The measured ionization potential of iodine (I) is 10.45 eV. The ionization potential of the silicon (Si) atom is 8.15 eV. For sodium (Na), the ionization potential is 5.14 eV. Antimony (Sb)'s ionization potential is 8.61 eV. The ionization potential of the yttrium (Y) atom is 6.22 eV. Tables give the ionization potential of No as 6.63 eV. In the gas phase, lutetium (Lu) has an ionization potential of 5.43 eV as a free atom. The ionization potential of the samarium (Sm) atom is 5.64 eV. What is the ionization potential of praseodymium (Pr)? It is 5.47 eV. The ionization potential of Lr is 4.96 eV.